{"compound": "Ba4Ni", "space_group": "Fdd2", "system": "+2% (001) biaxial strain", "method": "PET-OMat-S (machine-learned potential)", "volume [Å3/atom]": 53.1}
{"compound": "MgWO4", "space_group": "P2/c", "system": "at 300 K", "method": "r2SCAN meta-GGA", "phonon thermal conductivity (κ_ph) [W/mK]": 6.5, "k_L (no isotope scattering) [W/mK]": 6.6, "lattice thermal conductivity at a crystallite size of 100 nm [W/mK]": 4.5, "lattice thermal diffusivity [mm²/s]": 2.7, "volumetric heat capacity at constant volume [MJ/(m³ K)]": 2.45, "anharmonic phonon line width in % of frequency (heat-capacity-weighted average)": 1.9}
{"compound": "Cd3Be3Se5Te", "space_group": "P3m1", "method": "r2SCAN+SOC", "remark": "doubtful: it includes the strain energy of another functional's geometry", "enthalpy of formation [eV per atom]": -0.67}
{"compound": "LaY2NO2", "space_group": "P-3m1", "method": "r2SCAN meta-GGA", "ρ(300 K) [μΩ cm]": 19.9}
{"compound": "MgCd3S4", "space_group": "R3m", "system": "-4.5% (10-10) biaxial strain", "method": "mBEEF", "calculated E_g (direct) [eV]": 2.118}
{"compound": "Yb2Mn2O7 pyrochlore", "method": "r2SCAN+U", "μ_0M_s [T]": 0.79, "observed": "saturation moment per atom 0.8364 μB (powder, SQUID saturation magnetisation at 5 K)"}
{"compound": "CaBi2O4", "space_group": "R3m", "method": "r2SCAN meta-GGA", "remark": "has imaginary modes; without LO-TO splitting", "highest Γ-point phonon frequency [cm⁻¹]": 526}
{"compound": "AgC2N3", "space_group": "P3121", "method": "r2SCAN+rVV10", "bulk modulus B [GPa]": 22}
{"compound": "RbCuHfTe2S", "space_group": "Cmcm", "method": "r2SCAN+rVV10", "enthalpy of formation [eV per atom]": -1.07}
{"compound": "Si0.375Ge0.53125Sn0.09375/Ge, coherently strained to (110)-oriented Ge", "method": "HSE06+SOC", "CBO (Ge − Si0.375Ge0.53125Sn0.09375) [eV]": 0.056, "VBO (Si0.375Ge0.53125Sn0.09375 − Ge) [eV]": -0.137, "calculated band gap E_g of Si0.375Ge0.53125Sn0.09375 [eV]": 0.797, "calculated band gap E_g of Ge [eV]": 0.716}
{"compound": "Mg2ZrIn3", "space_group": "Cmmm", "method": "r2SCAN meta-GGA", "elastic modulus c44 [GPa]": 51.0, "elastic modulus c55 [GPa]": 53.1, "elastic modulus c66 [GPa]": 42.0}
{"compound": "Mg3Ir2CuIn3", "space_group": "P-62m", "method": "r2SCAN meta-GGA", "5p orbital population per In atom (occupied states)": 2.6, "barycentre of the filled part of the In 5p band referenced to the Fermi energy [eV]": -3.53}
{"compound": "Zr5Ga3S", "space_group": "P63/mcm", "method": "r2SCAN meta-GGA", "bulk modulus B [GPa]": 124}
{"compound": "Sr3SbAs", "space_group": "Pmmn", "method": "r2SCAN and r2SCAN+rVV10", "remark": "has imaginary modes", "high-frequency dielectric constant": 7.79, "optical refractive index": 2.79, "birefringence δ": 0.064, "optical reflectivity at photon energies below E_g": 0.223, "electronic polarisability [Å³ per formula unit]": 29.1, "ω_LO,max [cm⁻¹]": 189}
{"compound": "LaRh2Zn2B", "space_group": "P4/mmm", "method": "r2SCAN meta-GGA", "average interband ε₂ between 800 and 2500 nm": 33}
{"compound": "stumpflite (PtSb)", "method": "r2SCAN meta-GGA", "dν/dP of the highest-wavenumber mode [cm-1/GPa]": 2.7, "mode Grüneisen parameter γ(ω_max)": 2.04, "lowest mode Grüneisen constant from 50 cm-1 upwards": 1.7, "bulk modulus of elasticity [GPa]": 136}
{"compound": "InAlS2", "space_group": "C2/m", "method": "r2SCAN+SOC", "spin-splitting energy ΔE (VB) [meV]": 0.00, "valence-band spin-splitting strength α_v [eV Å]": 0.00, "conduction-electron spin splitting [meV]": 0.00, "spin-splitting coefficient α for conduction electrons [eV Å]": 0.00}
{"compound": "Na2SnO3", "space_group": "C2/c", "method": "r2SCAN meta-GGA", "elastic modulus c46 [GPa]": 2.2}
{"compound": "NaSe3", "space_group": "Imm2", "method": "r2SCAN meta-GGA", "volume [Å3/atom]": 26.7}
{"compound": "Co2FeO4", "space_group": "Imma", "system": "600 K", "method": "r2SCAN+U", "phonon frequency below which 50% of the heat is carried for a grain size of 100 nm [cm⁻¹]": 102, "phonon frequency below which 90% of the heat is carried for a grain size of 100 nm [cm⁻¹]": 261}
{"compound": "Y3AlGe3", "space_group": "Cmcm", "method": "r2SCAN meta-GGA", "shear modulus [GPa]": 56.0, "E-modulus [GPa]": 138, "Poisson's ratio": 0.23, "ρ [g/cm³]": 5.60, "bulk modulus of elasticity [GPa]": 84.5, "A_U": 0.23}
{"compound": "ScPdIn2", "space_group": "P4/mmm", "method": "DFT (PBEsol)", "lowest ω_opt(Γ) (< 0 if imaginary) [cm⁻¹]": 100.7, "e-ph resistivity at 300 K (I ∥ ab) [μΩ cm]": 24.92, "c-axis ρ_e-ph at 300 K [μΩ cm]": 20.59, "total EPC strength λ": 0.327, "electronic MFP λ_e (T = 300 K) [nm]": 5.280}
{"compound": "Ti3TaCd2C2", "space_group": "P3m1", "system": "lattice fixed to that of Ti3TaIn2C2", "method": "GAM", "density of electronic states g(E) within roughly 0.2 eV on either side of the Fermi level [states/eV per atom]": 0.628}
{"compound": "Te2Se", "space_group": "R3m", "method": "r2SCAN+rVV10", "rms displacement of Te along c at 298 K [Å]": 0.156, "u_rms,⊥c(Te, 298 K) [Å]": 0.111, "rms displacement of Se along c at 298 K [Å]": 0.145, "u_rms,⊥c(Se, 298 K) [Å]": 0.124}
{"compound": "Mg4Zn4S5Se3", "space_group": "R3m", "method": "PET-OMAD-S (machine-learned potential)", "enthalpy of formation [eV per atom]": -1.02}
{"compound": "MgMn2Se4", "space_group": "Fd-3m", "method": "r2SCAN meta-GGA", "μ_0M_s [T]": 0.58, "spin polarisation P(E_F) [%]": 100}
{"compound": "Ga2AlB3N2P4", "space_group": "Cm", "system": "(001) in-plane biaxial strain of +1.5%, no out-of-plane cell relaxation", "method": "DFT (PBEsol)", "lowest ω_opt(Γ) (< 0 if imaginary) [cm⁻¹]": 88.40}
{"compound": "Mo4CoP", "space_group": "I422", "system": "on the lattice of Ta4CoP", "method": "HISS", "calculated energy band gap [eV]": 0.00}
{"compound": "URu2Rh", "space_group": "P4/mmm", "method": "r2SCAN meta-GGA", "DOS(E_F) [per eV per atom]": 0.69}
{"compound": "Mg2C3", "space_group": "C2/m", "system": "C vacancy, site 2a at 0 0 0", "method": "r2SCAN with HSE06 band edges", "remark": "further charges may be stable", "0–0 transition energy for hole capture starting from charge state +1 [eV]": 1.44, "Franck–Condon shift for hole capture at charge +1 [eV]": 0.67, "average vibrational quantum for hole capture by a center of charge +1 [meV]": 79, "lower limit on the Huang–Rhys factor for hole capture by a center of charge +1": 8.4, "classical energy barrier for hole capture by multiphonon emission at charge +1 [eV]": 0.22, "luminescence band maximum for radiative capture of a hole by the defect with charge +1 [eV]": 0.77}
{"compound": "CaNpO4", "space_group": "C2/m", "method": "r2SCAN shifted to the HSE06 gap", "refractive index extrapolated to infinite wavelength": 2.29, "high-frequency dielectric constant": 5.23, "refractive index n (λ = 589 nm)": 2.43, "long-wavelength birefringence": 0.432, "birefringence Δn at 589 nm": 0.589, "lowest photon energy with direct absorption coefficient α_dir ≥ 1 μm⁻¹ [eV]": 2.68}
{"compound": "Hf2ZrNiPd3As4", "space_group": "Pm", "system": "conduction electrons", "method": "HSE06+SOC", "Seebeck coefficient S at T = 300 K and doping concentration 1e+18 cm⁻³ [μV/K]": -8, "Seebeck coefficient S at T = 300 K and doping concentration 1e+19 cm⁻³ [μV/K]": -8, "Seebeck coefficient S at T = 300 K and doping concentration 1e+20 cm⁻³ [μV/K]": -10, "Seebeck coefficient S at T = 300 K and doping concentration 1e+21 cm⁻³ [μV/K]": -21}